Formula & Symmetry & Case & Functional & Result & observed \\
\hline
Ca$_{3}$SiO & R$\bar{3}$m, no. 166 & temperature: 300 & self-consistent phonons (a learned potential corrected by r2SCAN, on DFT's structure as the potential relaxed it when warm) & lowest static frequency in the superlattice at 300 K by SCPH in a potential corrected to r2SCAN -11 cm⁻¹; static frequency of the softest mode that doubles the cell at 300 K by SCPH in a potential corrected to r2SCAN -11 cm⁻¹; static frequency of the lowest optical mode at Γ at 300 K by SCPH in a potential corrected to r2SCAN 43 cm⁻¹; static frequency of the lowest optical mode at Γ, if it's polar, at 300 K by SCPH in a potential corrected to r2SCAN 43 cm⁻¹; anharmonicity σ at 300 K by SCPH in a potential corrected to r2SCAN 0.24; volume at 300 K by SCPH in a potential corrected to r2SCAN 21.30 Å³ per atom & Ca3SiO (Pnma): volume = 20.98 Å³/atom (diffraction) \\
suredaite (PbSnS$_{3}$) & - & temperature: 300 & self-consistent phonons (a learned potential corrected by r2SCAN+rVV10, on DFT's structure as the potential relaxed it when warm) & lowest static frequency in the superlattice at 300 K by SCPH in a potential corrected to r2SCAN 20 cm⁻¹; static frequency of the softest mode that doubles the cell at 300 K by SCPH in a potential corrected to r2SCAN 20 cm⁻¹; static frequency of the lowest optical mode at Γ at 300 K by SCPH in a potential corrected to r2SCAN 31 cm⁻¹; anharmonicity σ at 300 K by SCPH in a potential corrected to r2SCAN+rVV10 0.26; volume at 300 K by SCPH in a potential corrected to r2SCAN 23.72 Å³ per atom; vibrational free energy at 300 K by SCPH in a potential corrected to r2SCAN -25.0 meV per atom & - \\
Sr$_{2}$La$_{2}$N$_{3}$H & R$\bar{3}$m, no. 166 & temperature: 300 & self-consistent phonons (a learned potential corrected by r2SCAN, on DFT's structure as the potential relaxed it when warm) & lowest static frequency in the superlattice at 300 K by SCPH in a potential corrected to r2SCAN -22 cm⁻¹; static frequency of the softest mode that doubles the cell at 300 K by SCPH in a potential corrected to r2SCAN -13 cm⁻¹; static frequency of the lowest optical mode at Γ at 300 K by SCPH in a potential corrected to r2SCAN -22 cm⁻¹; static frequency of the lowest optical mode at Γ, if it's polar, at 300 K by SCPH in a potential corrected to r2SCAN -22 cm⁻¹; anharmonicity σ at 300 K by SCPH in a potential corrected to r2SCAN 0.32; volume at 300 K by SCPH in a potential corrected to r2SCAN 19.45 Å³ per atom & - \\
CaLaO$_{2}$I & Cmcm, no. 63 & temperature: 300 & self-consistent phonons (a learned potential corrected by r2SCAN, on DFT's structure as the potential relaxed it when warm) & lowest static frequency in the superlattice at 300 K by SCPH in a potential corrected to r2SCAN 13 cm⁻¹; static frequency of the softest mode that doubles the cell at 300 K by SCPH in a potential corrected to r2SCAN 18 cm⁻¹; static frequency of the lowest optical mode at Γ at 300 K by SCPH in a potential corrected to r2SCAN 38 cm⁻¹; static frequency of the lowest optical mode at Γ, if it's polar, at 300 K by SCPH in a potential corrected to r2SCAN 38 cm⁻¹; volume at 300 K by SCPH in a potential corrected to r2SCAN 23.63 Å³ per atom & - \\
Pb$_{2}$BrCl$_{3}$ & R3m, no. 160 & temperature: 300 & self-consistent phonons (a learned potential corrected by r2SCAN, on DFT's structure as the potential relaxed it when warm) & lowest static frequency in the superlattice at 300 K by SCPH in a potential corrected to r2SCAN -12 cm⁻¹; static frequency of the softest mode that doubles the cell at 300 K by SCPH in a potential corrected to r2SCAN -12 cm⁻¹; static frequency of the lowest optical mode at Γ at 300 K by SCPH in a potential corrected to r2SCAN 25 cm⁻¹; static frequency of the lowest optical mode at Γ, if it's polar, at 300 K by SCPH in a potential corrected to r2SCAN 25 cm⁻¹; anharmonicity σ at 300 K by SCPH as relaxed by a learned potential corrected to r2SCAN 0.5 & - \\
Sc2Te3 & R-3c & temperature: 300 & self-consistent phonons (a learned potential corrected by r2SCAN, on DFT's structure as the potential relaxed it when warm) & lowest static frequency in the superlattice at 300 K by SCPH in a potential corrected to r2SCAN 27 cm⁻¹; static frequency of the softest mode that doubles the cell at 300 K by SCPH in a potential corrected to r2SCAN 37 cm⁻¹; static frequency of the lowest optical mode at Γ at 300 K by SCPH in a potential corrected to r2SCAN 59 cm⁻¹; anharmonicity σ at 300 K by SCPH in a potential corrected to r2SCAN 0.23; volume at 300 K by SCPH in a potential corrected to r2SCAN 30.82 Å³ per atom; vibrational free energy at 300 K by SCPH in a potential corrected to r2SCAN -44.8 meV per atom & Sc2Te3 (Fddd): volume = 29.41 Å³/atom (298 K, diffraction) \\
cubic lithium iodide & - & temperature: 300 & self-consistent phonons (a learned potential corrected by r2SCAN+rVV10, on DFT's structure as the potential relaxed it when warm) & lowest static frequency in the superlattice at 300 K by SCPH in a potential corrected to r2SCAN 26 cm⁻¹; static frequency of the softest mode that doubles the cell at 300 K by SCPH in a potential corrected to r2SCAN 44 cm⁻¹; static frequency of the lowest optical mode at Γ at 300 K by SCPH in a potential corrected to r2SCAN 137 cm⁻¹; static frequency of the lowest optical mode at Γ, if it's polar, at 300 K by SCPH in a potential corrected to r2SCAN 137 cm⁻¹; anharmonicity σ at 300 K by SCPH as relaxed by a learned potential corrected to r2SCAN+rVV10 0.45; vibrational free energy at 300 K by SCPH in a potential corrected to r2SCAN -48.5 meV per atom & - \\
half-Heusler lithium zinc antimonide & - & temperature: 300 & self-consistent phonons (a learned potential corrected by r2SCAN, on DFT's structure as the potential relaxed it when warm) & lowest static frequency in the superlattice at 300 K by SCPH in a potential corrected to r2SCAN 38 cm⁻¹; static frequency of the softest mode that doubles the cell at 300 K by SCPH in a potential corrected to r2SCAN 41 cm⁻¹; static frequency of the lowest optical mode at Γ at 300 K by SCPH in a potential corrected to r2SCAN 142 cm⁻¹; static frequency of the lowest optical mode at Γ, if it's polar, at 300 K by SCPH in a potential corrected to r2SCAN 142 cm⁻¹; anharmonicity σ at 300 K by SCPH in a potential corrected to r2SCAN 0.30; volume at 300 K by SCPH in a potential corrected to r2SCAN 21.65 Å³ per atom & - \\
GeSi$_{2}$ & Cmc2$_{1}$, no. 36 & temperature: 300 & self-consistent phonons (a learned potential corrected by r2SCAN, on DFT's structure as the potential relaxed it when warm) & lowest static frequency in the superlattice at 300 K by SCPH in a potential corrected to r2SCAN 43 cm⁻¹; static frequency of the softest mode that doubles the cell at 300 K by SCPH in a potential corrected to r2SCAN 70 cm⁻¹; static frequency of the lowest optical mode at Γ at 300 K by SCPH in a potential corrected to r2SCAN 83 cm⁻¹; anharmonicity σ at 300 K by SCPH in a potential corrected to r2SCAN 0.16; volume at 300 K by SCPH in a potential corrected to r2SCAN 21.03 Å³ per atom; vibrational free energy at 300 K by SCPH in a potential corrected to r2SCAN 20.7 meV per atom & - \\